DFT results

Ga4Sb3As (I-42m), (101) surface, ending in half a plane of Sb over Ga, from the bulk band edges
functional: r²SCAN+rVV10
surface electron affinity: 4.18 eV

Sr₂CrTaO₆(111) slab (Fm3̄m, cubic), terminated by a half layer of Cr, with SrO₃ beneath, from the bulk band edges
functional: HSE06
surface electron affinity: 0.94 eV

tetragonal Ba₂YCu₃O₆(101) slab, CuO-terminated, with Ba beneath, from the bulk band edges
functional: r²SCAN
surface electron affinity: 3.51 eV

CuFeS2 (I-42d), (101) surface, ending in S over Fe, S and Fe, from the bulk band edges
functional: HSE06
surface electron affinity: 5.15 eV

KScS₂(112̄0) slab (R3̄m, rhombohedral), 9.5 Å slab
functional: HSE06
surface electron affinity: 2.28 eV

Cs2MoS4 (Pnma), (001) surface, ending in Cs over 2 S, from the bulk band edges
functional: HSE06
surface electron affinity: 2.97 eV

ordered Sn₀.₅Ge₀.₅Sb₂Te₄ (C2/m, monoclinic), two-dimensional (2D) nanosheet, 1-layer slab
functional: HSE06@PBE
surface electron affinity: 3.98 eV

SbSe2 (C2/m), (31-2) surface, ending in Se over Se, Se and SbSe, from the bulk band edges
functional: HSE06
surface electron affinity: 4.00 eV

Ba₄Cr₂US₉(101̄1) slab (P321, trigonal), BaS-terminated, with BaS and Cr beneath, from the bulk band edges
functional: r²SCAN+rVV10
surface electron affinity: 3.56 eV

orthorhombic GeS (Pnma), (001) surface, ending in S over Ge, from the bulk band edges
functional: r²SCAN+rVV10
surface electron affinity: 4.33 eV
observed: GeS (Pnma): surface electron affinity 4.11 eV (photoemission ionisation energy minus band gap)

HfGe2O6 (C2/c), (11-1) surface, ending in O over Ge, from the bulk band edges
functional: r²SCAN
surface electron affinity: 3.89 eV

ordered AlSb₀.₅As₀.₅(001) slab (P4̄m2, tetragonal), terminated by a half layer of Al, with Sb beneath, from the bulk band edges
functional: HSE06
surface electron affinity: 4.07 eV

K₂CdSnS₄(100) slab (C2, monoclinic), 14.2 Å slab
functional: LDA
surface electron affinity: 3.99 eV

CaYAgS3 (P21/m), (010) surface, 7.8 Å film
functional: HLE17
surface electron affinity: 3.90 eV

Ruddlesden–Popper Sr₃Ti₂O₇(101) slab (I4/mmm, tetragonal), terminated by a half layer of Sr, with O, Sr and O beneath, from the bulk band edges
functional: HSE06
surface electron affinity: 1.54 eV

Hg3CdS4 (I-42m), (110) surface, ending in HgCdS2 over Hg2S2, from the bulk band edges
functional: r²SCAN+rVV10
surface electron affinity: 5.66 eV

CaMn2P2 (I4/mmm), (101) surface, ending in P over Mn, from the bulk band edges
functional: r²SCAN
surface electron affinity: 4.48 eV

AgCuIn2S4 (I-42m), (001) surface, ending in half a plane of AgCu over 2 S, from the bulk band edges
functional: r²SCAN
surface electron affinity: 4.75 eV

LiInI₄O₁₂, two-dimensional (2D) nanosheet
functional: LDA
electron affinity: 4.02 eV

Ca₃NiMnO₆(101̄1) slab (R3̄c, rhombohedral), O-terminated, with CaNi beneath, from the bulk band edges
functional: HSE06
surface electron affinity: 1.60 eV

TiS3, sheet
functional: rev-vdW-DF2
electron affinity: 5.22 eV

SrCaF4 (R-3m), (01-15) surface, ending in F over Sr, from the bulk band edges
functional: r²SCAN
surface electron affinity: -0.10 eV

Ca₃Al₂N₄(001) slab (P2₁/c, monoclinic), N-terminated, with Ca beneath, from the bulk band edges
functional: HSE06
surface electron affinity: 0.44 eV

ordered Mg₀.₂₅Hg₀.₂₅Zn₀.₅Se(001) slab (I4̄2m, tetragonal), terminated by a half layer of Zn, with 2 Se beneath, from the bulk band edges
functional: r²SCAN+rVV10
surface electron affinity: 4.35 eV